First-principles data

Sc5SiS4 (No. 87) by r2SCAN → rms vibrational amplitude of scandium along a single axis at T = 298 K 0.082 Å, rms vibrational amplitude of silicon along a single axis at T = 298 K 0.072 Å, rms vibrational amplitude of sulfur along a single axis at T = 298 K 0.075 Å
Cu2ZrP2 (No. 164), same cell size and shape as Cu2ZrAs2 by SOGGA11 → wavenumber of the lowest-lying optical phonon at the Brillouin zone centre (negative if imaginary) 85.51 cm⁻¹
VSnS4 (No. 82) by r2SCAN → length of lattice vector a 5.568 Å, c lattice constant 10.21 Å, D_calc 3.126 g/cm³, average nearest-neighbor distance 2.221 Å
Ag3Cu8AuO6 (C2/m), (10-1) surface by r2SCAN+U → surface energy 0.53 J m⁻²
SrSnO3 (No. 74), Al-for-Sn substitution (Al_{Sn}) by r2SCAN with HSE06 band edges (remark: further charges may be stable; The perfect crystal gains by a distortion that a defect or a carrier set off in another calculation, so it is probably unstable at 0 K, and these numbers are for the undistorted form) → unpaired-electron count n_unp at a net charge of +2 1, unpaired-electron count n_unp at a net charge of 0 1, unpaired-electron count n_unp at a net charge of -1 0.00
ordered Ba0.25Ca0.75 (No. 225) by r2SCAN → bulk elastic modulus 14 GPa
Al2SeSCl2 (Cm) by r2SCAN+rVV10 → b-axis electron effective mass 0.18 m₀, electron effective mass at 6° from the c axis 1.8 m₀, electron effective mass at 6° from the normal to the bc plane 18 m₀
ZrTaC2 (No. 123) by r2SCAN → ε2 at 3 eV excluding the intraband (Drude) term 9.8, ε2 at 5 eV excluding the intraband (Drude) term 13
WIr2Zn2 (Cmmm) by r2SCAN → volume-normalised absorption cross-section of a small spherical particle in water over 400–700 nm 10 μm²/μm³, volume-normalised absorption cross-section of a small spherical particle in water over 700–1350 nm 4.7 μm²/μm³
K2MgSi3O8 (No. 1) by r2SCAN → electron effective mass at 21° from [1−1−1] 0.51 m₀, effective mass of electrons in the plane perpendicular to that direction 0.49 m₀
Pd2Ni13 (No. 2), same cell size and shape as Pd2Cu13 by r2SCAN → average nearest-neighbor distance 2.491 Å, mean bond length between the Ni site and its 12 nearest neighbours 2.561 Å
ZnNiVO4 (No. 20) by r2SCAN+U → average atomic basin volume of zinc from Bader analysis 10.5 Å³, average atomic basin volume of nickel from Bader analysis 8.7 Å³, average atomic basin volume of vanadium from Bader analysis 6.7 Å³, average atomic basin volume of oxygen from Bader analysis 11.7 Å³
CO2 (No. 96) by PET-OMAD-S (machine-learned potential) → volume 7.5 A^3/atom; vs measured: CO2 (Pa-3): volume 14.82 Å³/atom (150 K, diffraction)
SrHg2InBi (No. 12), (010) biaxial strain, ε∥ = +2%, ε⊥ = 0 by vdW-DF (remark: doubtful) → DOS within ~0.2 eV of EF 0.242 states/eV per atom
AgAlTe2 (R-3m) by r2SCAN+D3(BJ)-ATM → wavenumber of the lowest-lying optical phonon at the Brillouin zone centre (negative if imaginary) 39.01 cm⁻¹, one-third of the trace of the high-frequency dielectric tensor 8.443, n∞ (orientational average) 2.906
Sc3Zr3MnSb2 (No. 189), Re-for-Mn substitution (Re_{Mn}), 16.7% Re doping by BLYP → DOS within ~0.4 eV of EF 1.115 states/eV per atom, spin polarization P close to the Fermi level 10.83 %, total spin moment per cell 8.62 Bohr magnetons, highest spin moment of any atom 1.931 Bohr magnetons
BaMg3In2 (C2/m) by r2SCAN → mean Bader charge on barium atoms 1.22 e, mean Bader charge on magnesium atoms 1.20 e, mean Bader charge on indium atoms -2.41 e
TaRu4Al3 (No. 229), compare: mixture by LDA → volume V calculated within the local density approximation (LDA) 13.48 A^3/atom, formation energy in the local density approximation -0.669 eV per atom
Ca7SCl12 (R-3) by r2SCAN+rVV10 → volume 28.4 A^3/atom
HfO2 (Pca21), vacancy of Hf next to interstitial H by r2SCAN (remark: v_Hf–H_i(-5) may not be converged) → metastable charge-state transition level (-4/-5) referenced to the VBM 3.28 eV
melt-quenched amorphous Si25As32Te43 by r2SCAN+rVV10 (remark: a learned potential made the glass) → high-frequency dielectric constant 11.3, static dielectric constant 15.4
Zr2Pd2InBi (No. 122), electrons by HSE06+SOC → S at carrier concentration 1e+18 cm⁻³ and T = 600 K -458 uV/K, S at carrier concentration 1e+19 cm⁻³ and T = 600 K -424 uV/K, S at carrier concentration 1e+20 cm⁻³ and T = 600 K -234 uV/K, S at carrier concentration 1e+21 cm⁻³ and T = 600 K -76 uV/K
Cs2ZnI3Cl (No. 71) by PET-MAD-S 1.6 (machine-learned potential) → wavenumber of the lowest-lying optical phonon at the Brillouin zone centre (negative if imaginary) -129.5 cm⁻¹
CdBeTe2 (No. 115) by r2SCAN+rVV10 → VB1–VB2 splitting 0.00 eV